When Fe [Fm-3m] (+1.5% uniaxial strain along [111], other dimensions held) is calculated with PBEsol+SOC (remark: doubtful), the net moment is 0.5 μB/atom. Experimentally, unstrained Fe (bcc, Im-3m) has a saturation moment per atom of 2.2 μB.

When Fe5Co3 [Im-3m] is calculated with r2SCAN meta-GGA, the net moment is 2.4 μB/atom.